DFT results

r²SCAN+rVV10 gives Zr5O2N4I4 (P-3m1, no. 164) a modulus of elasticity in shear of 28 GPa and a Young's modulus of elasticity of 73 GPa.
DFT (r2SCAN) gives LaNiIr (Imma, no. 74) a modulus of elasticity in shear of 42.4 GPa, a Young's modulus of elasticity of 116 GPa, a negative ratio of transverse to axial strain of 0.37, a density ρ of 12.3 g/cm^3, a bulk modulus B of 148 GPa and a universal elastic anisotropy index of 0.38.
DFT (r2SCAN) predicts that MgAlBO4 (Pnma) has a modulus of elasticity in shear of 122 GPa and a Young's modulus of elasticity of 299 GPa.
DFT (r2SCAN) predicts that MgCoAl4 (Pmma, no. 51) has a modulus of elasticity in shear of 59.3 GPa, a Young's modulus of elasticity of 147 GPa, a negative ratio of transverse to axial strain of 0.24, a density ρ of 3.30 g/cm^3, a bulk modulus B of 93.6 GPa and a universal elastic anisotropy index of 0.23.
DFT (r2SCAN) predicts that Y2RuIn8 (P4/mmm, no. 123) has a modulus of elasticity in shear of 39.1 GPa, a Young's modulus of elasticity of 99.2 GPa, a negative ratio of transverse to axial strain of 0.27, a density ρ of 7.70 g/cm^3, a bulk modulus B of 71.5 GPa and a universal elastic anisotropy index of 0.03.
r²SCAN+rVV10 gives La5SeS4 (Immm) a modulus of elasticity in shear of 40.6 GPa, a Young's modulus of elasticity of 105 GPa, a negative ratio of transverse to axial strain of 0.29, a density ρ of 5.80 g/cm^3, a bulk modulus B of 84.8 GPa and a universal elastic anisotropy index of 2.8.
DFT (r2SCAN) predicts that KTaP2O6(P2O7) (P2_12_12_1, no. 19) has a modulus of elasticity in shear of 34.3 GPa, a Young's modulus of elasticity of 77.1 GPa, a negative ratio of transverse to axial strain of 0.12, a density ρ of 3.41 g/cm^3, a bulk modulus B of 29.1 GPa and a universal elastic anisotropy index of 1.9.
DFT (r2SCAN) gives YF3 (P-3c1, no. 165) a modulus of elasticity in shear of 58.7 GPa, a Young's modulus of elasticity of 154 GPa, a negative ratio of transverse to axial strain of 0.31, a density ρ of 5.28 g/cm^3, a bulk modulus B of 137 GPa and a universal elastic anisotropy index of 0.21. Experiment gives YF3 (Pnma) a density of 5.069 g/cm³.
r²SCAN+rVV10 gives Eu2OI2 (Ibam) a modulus of elasticity in shear of 12.4 GPa, a Young's modulus of elasticity of 32.9 GPa, a negative ratio of transverse to axial strain of 0.33, a density ρ of 6.42 g/cm^3, a bulk modulus B of 30.7 GPa and a universal elastic anisotropy index of 2.4.
r²SCAN+rVV10 gives C22H28K2O14 (P-1, no. 2) a modulus of elasticity in shear of 8.8 GPa, a Young's modulus of elasticity of 23.3 GPa, a negative ratio of transverse to axial strain of 0.32, a density ρ of 1.59 g/cm^3, a bulk modulus B of 18.4 GPa and a universal elastic anisotropy index of 2.9.
DFT (r2SCAN) predicts that CaZrP2 (R-3m) has a modulus of elasticity in shear of 59.2 GPa, a Young's modulus of elasticity of 144 GPa, a negative ratio of transverse to axial strain of 0.22, a density ρ of 3.77 g/cm^3, a bulk modulus B of 85.8 GPa and a universal elastic anisotropy index of 0.51.
DFT (r2SCAN) predicts that Tl2CdGeS4 (I-42m, no. 121) has a modulus of elasticity in shear of 12 GPa and a Young's modulus of elasticity of 32 GPa.
r²SCAN+rVV10 gives Ca8SbAs5 (I-4, no. 82) a modulus of elasticity in shear of 23.0 GPa, a Young's modulus of elasticity of 59.7 GPa, a negative ratio of transverse to axial strain of 0.30, a density ρ of 3.75 g/cm^3, a bulk modulus B of 48.5 GPa and a universal elastic anisotropy index of 1.1.
DFT (r2SCAN) gives cubic perovskite EuPdH3 a modulus of elasticity in shear of 41 GPa and a Young's modulus of elasticity of 107 GPa.
DFT (r2SCAN) gives B20 FeGe a modulus of elasticity in shear of 66.1 GPa, a Young's modulus of elasticity of 164 GPa, a negative ratio of transverse to axial strain of 0.24, a density ρ of 8.10 g/cm^3, a bulk modulus B of 106 GPa and a universal elastic anisotropy index of 0.03. Measurements on it find a bulk modulus of 135 GPa (cubic B20, 230 K, high-pressure synchrotron powder diffraction).
DFT (r2SCAN) predicts that PdSnGe (F-43m, no. 216) has a modulus of elasticity in shear of 16.7 GPa, a Young's modulus of elasticity of 47.6 GPa, a negative ratio of transverse to axial strain of 0.42, a density ρ of 8.06 g/cm^3, a bulk modulus B of 100 GPa and a universal elastic anisotropy index of 0.00.
r²SCAN+U predicts that Ba2FeWO6 (I4/mmm, no. 139) has a modulus of elasticity in shear of 62 GPa and a Young's modulus of elasticity of 162 GPa.
DFT (r2SCAN) gives TbTaO4 (P2/c) a modulus of elasticity in shear of 78.3 GPa, a Young's modulus of elasticity of 203 GPa, a negative ratio of transverse to axial strain of 0.30, a density ρ of 9.05 g/cm^3, a bulk modulus B of 161 GPa and a universal elastic anisotropy index of 0.27.
r²SCAN+rVV10 gives LaZrAs (P4/nmm, no. 129) a modulus of elasticity in shear of 44.7 GPa, a Young's modulus of elasticity of 113 GPa, a negative ratio of transverse to axial strain of 0.26, a density ρ of 6.80 g/cm^3, a bulk modulus B of 78.5 GPa and a universal elastic anisotropy index of 0.57.
DFT (r2SCAN) predicts that Gd5Ru19P12 (P-62m, no. 189) has a modulus of elasticity in shear of 94.8 GPa, a Young's modulus of elasticity of 249 GPa, a negative ratio of transverse to axial strain of 0.31, a density ρ of 9.54 g/cm^3, a bulk modulus B of 219 GPa and a universal elastic anisotropy index of 0.27.
DFT (r2SCAN) gives LaPd2PtSi (I4mm, no. 107) a modulus of elasticity in shear of 45.7 GPa, a Young's modulus of elasticity of 123 GPa, a negative ratio of transverse to axial strain of 0.35, a density ρ of 10.2 g/cm^3, a bulk modulus B of 136 GPa and a universal elastic anisotropy index of 0.10.
DFT (r2SCAN) predicts that La2B4O9 (P-1, no. 2) has a modulus of elasticity in shear of 75.3 GPa, a Young's modulus of elasticity of 192 GPa, a negative ratio of transverse to axial strain of 0.27, a density ρ of 4.98 g/cm^3, a bulk modulus B of 137 GPa and a universal elastic anisotropy index of 0.52.
DFT (r2SCAN) gives CaSi3F (P-3m1, no. 164) a modulus of elasticity in shear of 57 GPa and a Young's modulus of elasticity of 140 GPa.
DFT (r2SCAN) predicts that Ba3Au2Sn3 (Cmcm, no. 63) has a modulus of elasticity in shear of 16 GPa and a Young's modulus of elasticity of 42 GPa.
DFT (r2SCAN) predicts that CrRhPd2 (P4/mmm, no. 123) has a modulus of elasticity in shear of 83.4 GPa, a Young's modulus of elasticity of 218 GPa, a negative ratio of transverse to axial strain of 0.31, a density ρ of 10.6 g/cm^3, a bulk modulus B of 189 GPa and a universal elastic anisotropy index of 0.57.
DFT (r2SCAN) predicts that BaAgIn3 (Cmcm, no. 63) has a modulus of elasticity in shear of 21.4 GPa, a Young's modulus of elasticity of 55.6 GPa, a negative ratio of transverse to axial strain of 0.30, a density ρ of 6.94 g/cm^3, a bulk modulus B of 46.0 GPa and a universal elastic anisotropy index of 0.62.
DFT (r2SCAN) gives Pd4Pt5Zn2 (C2/m, no. 12) a modulus of elasticity in shear of 57.1 GPa, a Young's modulus of elasticity of 157 GPa, a negative ratio of transverse to axial strain of 0.38, a density ρ of 15.7 g/cm^3, a bulk modulus B of 212 GPa and a universal elastic anisotropy index of 0.85.
DFT (r2SCAN) predicts that cubic SrTiO3 (Pm-3m, no. 221) has a modulus of elasticity in shear of 122 GPa and a Young's modulus of elasticity of 302 GPa. Experimentally, it has a shear modulus of 116.8 GPa and a Young's modulus of 267 GPa.
DFT (r2SCAN) gives U2V2O11 (P2_1/c, no. 14) a modulus of elasticity in shear of 21.3 GPa, a Young's modulus of elasticity of 54.5 GPa, a negative ratio of transverse to axial strain of 0.28, a density ρ of 5.18 g/cm^3, a bulk modulus B of 18.9 GPa and a universal elastic anisotropy index of 8.0. When U2V2O11 (monoclinic) is measured, the density is 5.54 g/cm³ (X-ray density).
DFT (r2SCAN) predicts that BaS4O13 (C2/c, no. 15) has a modulus of elasticity in shear of 12.5 GPa, a Young's modulus of elasticity of 31.4 GPa, a negative ratio of transverse to axial strain of 0.26, a density ρ of 2.99 g/cm^3, a bulk modulus B of 19.6 GPa and a universal elastic anisotropy index of 1.5.
DFT (r2SCAN) gives Sc8FeSn2 (Immm, no. 71) a modulus of elasticity in shear of 40.3 GPa, a Young's modulus of elasticity of 101 GPa, a negative ratio of transverse to axial strain of 0.25, a density ρ of 4.49 g/cm^3, a bulk modulus B of 68.3 GPa and a universal elastic anisotropy index of 0.18.
r²SCAN+rVV10 gives RbMnAs (P4/nmm, no. 129) a modulus of elasticity in shear of 18.5 GPa, a Young's modulus of elasticity of 45.5 GPa, a negative ratio of transverse to axial strain of 0.23, a density ρ of 4.58 g/cm^3, a bulk modulus B of 27.1 GPa and a universal elastic anisotropy index of 1.4.